Values from experiment

## Bi2Te2S (R-3m, hexagonal axes, Z = 3, diffraction)
Experimental results
conventional cell volume: 484 Å³

## ThGe (NaCl type, Fm-3m, 8 atoms per cell, x-ray diffraction)
Experimental results
conventional cell volume: 220 Å³

## Mn (α (A12), I-43m, 58 atoms per cell)
Experimental results
conventional cell volume: 697 Å³

## GeRh (Pnma, Z = 4, diffraction)
Experimental results
conventional cell volume: 120 Å³

## MgAl2O4 (spinel, Fd-3m, Z = 8, quenched from 1473 K, X-ray diffraction)
Experimental results
conventional cell volume: 528 Å³

## Ca2SiIr2 (C2/c, 20 atoms per cell, diffraction)
Experimental results
conventional cell volume: 404 Å³

## PH8IN4 (P4/nbm, 28 atoms per cell, diffraction)
Experimental results
conventional cell volume: 346 Å³

## CdTl2SiTe4 (tetragonal, I-42m, Z = 2)
Experimental results
conventional cell volume: 497 Å³

## CsIO4 (Pnma, 24 atoms per cell, diffraction)
Experimental results
conventional cell volume: 509 Å³

## TlTe (P42/nmc, Z = 32, diffraction)
Experimental results
conventional cell volume: 2050 Å³

## KCeO2 (α-NaFeO2 type, R-3m, hexagonal axes, 12 atoms per cell)
Experimental results
conventional cell volume: 216 Å³

## LaTe (NaCl type, Fm-3m, 8 atoms per cell)
Experimental results
conventional cell volume: 266 Å³

## NiSi2 (cubic, Fm-3m, 12 atoms per cell)
Experimental results
conventional cell volume: 159 Å³

## CeB2Ir2 (Fddd, 40 atoms per cell, diffraction)
Experimental results
conventional cell volume: 601 Å³

## UCr2Si2 (I4/mmm, Z = 2, diffraction)
Experimental results
conventional cell volume: 161 Å³

## MoH10C2N2O2F4 (P-1, 42 atoms per cell, 100 K, diffraction)
Experimental results
conventional cell volume: 384 Å³